Calculated properties

We ran r²SCAN+rVV10 on Sn$_3$Ge (tin germanide) in P$\bar{4}$m2, #115 and found that its volume is 31.7 Å³/atom. We ran MACE-MPA-0 (machine-learned potential) on ZrWN (zirconium tungsten nitride) in P3m1, #156 and found that its shear modulus (Hill average) is 43.24 GPa, its Young's modulus (Hill average) is 120.9 GPa, its elastic constant C11 is 300.8 GPa, its elastic constant C12 is 129.3 GPa, its elastic constant C13 is 147.8 GPa and its elastic constant C33 is 325.8 GPa. When Y3Zr7Si8 in P1 is calculated with r2SCAN meta-GGA, the density is 5.26 g/cm³, the energy above competing phases is 54 meV/atom, the cohesive energy is 5.86 eV/atom and the states at Fermi level is 0.57 per eV per atom. Experimentally, Co2HfSn (Fm-3m) has a density of 11.56 g/cm³ (AlCu2Mn type, X-ray density). When Heusler Co$_2$HfSn is calculated with DFT (PBE), the density is 11.24 g/cm³, the energy above competing phases is -12 meV/atom, the cohesive energy is 5.28 eV/atom and the states at Fermi level is 0.21 per eV per atom. We ran r²SCAN+rVV10 on TlB$_3$O$_5$ in C2/c, #15 and found that its density is 5.50 g/cm³, its energy above competing phases is -18 meV/atom and its cohesive energy is 6.32 eV/atom. Measurements on La2O3 (P-3m1) at ambient pressure find a band gap of 6.0 eV (indirect, approximate). We ran HSE06@PBE on hexagonal La$_2$O$_3$ (at 8 GPa) and found that its computed band gap is 5.63 eV. When TlSnCl5 in C2/m is calculated with r²SCAN+rVV10, the density is 4.38 g/cm³, the energy above competing phases is 5 meV/atom and the cohesive energy is 3.03 eV/atom. When Li$_2$CuTeS$_3$I in Cm, #8 is calculated with DFT (PBE), the mean electron effective mass is 0.40 m_e. When an isolated sheet of TaNbSe$_2$S$_2$I$_4$ (uniaxially strained in-plane by +1.5%, normal to a shortest lattice vector) is calculated with HSE06@PBE, the ionization energy is 5.39 eV. When Fe$_3$GeTe$_2$ in P6$_3$/mmc, #194 is calculated with r²SCAN+rVV10, the volume is 19.4 Å³/atom. When NiRuAl2 in P4/mmm is calculated with DFT (PBEsol), the lowest optical phonon at the zone centre (negative if imaginary) is 166.9 cm⁻¹, the resistivity from phonons at 300 K (in the basal plane) is 8.915 μΩ cm, the resistivity from phonons at 300 K (along c) is 9.003 μΩ cm, the electron-phonon coupling constant λ is 0.199 and the electrons' mean free path at 300 K is 16.63 nm. When Gd$_2$O$_2$Te in I4/mmm, #139 is calculated with r2SCAN meta-GGA, the density is 7.95 g/cm³, the energy above competing phases is -146 meV/atom and the cohesive energy is 6.39 eV/atom. We ran r2SCAN meta-GGA on 2H-CdI$_2$ and found that its hole mass in the heaviest direction is 2.03 mₑ, its holes' distance to the next band at their edge is 0.23 eV, its electrons' least distance to the next band, among the states near their edge is 2.58 eV, its holes' least distance to the next band, among the states near their edge is 0.00 eV and its mean electron mass within the layers in r2SCAN is 0.44 mₑ. We ran DFT (PBEsol) on intermetallic AgAl$_3$ in P4/mmm, #123 (remark: doubtful) and found that its mean Fermi velocity is 9.437 10⁵ m/s. Experiment gives K4HgP2 (R-3m) a volume of 35.78 Å³/atom (diffraction). When K$_4$HgP$_2$ (potassium mercury phosphide) in R$\bar{3}$m, #166 is calculated with DFT (PBEsol), the volume is 34.9 Å³/atom. We ran r²SCANh on CdHfTeO$_6$ in P$\bar{3}$1c, #163 and found that its volume is 12.1 Å³/atom. We ran r2SCAN meta-GGA on Mn$_2$FeSi (manganese iron silicide) in F$\bar{4}$3m, #216 (spin-paired calculation) and found that its density is 7.74 g/cm³, its cohesive energy is 3.82 eV/atom and its states at Fermi level is 1.34 per eV per atom. We ran DFT (PBEsol) on L12-ordered Pt$_3$Cu and found that its volume is 14.2 Å³/atom. We ran r2SCAN meta-GGA on Na4HgO3 in C2/m and found that its net magnetic moment is 0.00 μB/atom. When CsCuMoSe4 in I-4 is calculated with DD-r²SCANH with spin-orbit coupling, the computed band gap is 1.95 eV. We ran r²SCAN+U+rVV10 fit to orders on TiVBr$_2$Cl$_2$ in P2/c, #13 (transition: Néel) and found that its Curie-Weiss temperature by the fit to orders is -557 K, its magnon bandwidth by the fit to orders is 148 meV and its magnon speed by the fit to orders is 36.8 km/s. We ran r2SCAN meta-GGA on PdPtS$_2$ (palladium platinum sulfide) in P4$_2$/m, #84 and found that its formation energy is -0.49 eV/atom. When AgRhF$_6$ (silver rhodium fluoride) in P$\bar{1}$, #2 (transition: Curie) is calculated with PBE force theorem, the Curie-Weiss temperature by the force theorem is 91 K, the magnon bandwidth by the force theorem is 162 meV and the spin-wave stiffness by the force theorem is 64 meV Å². When the (100) surface of NaScZn4N4 in P2/m (5.8 Å film) is calculated with PBE0, the surface ionization energy is 4.43 eV.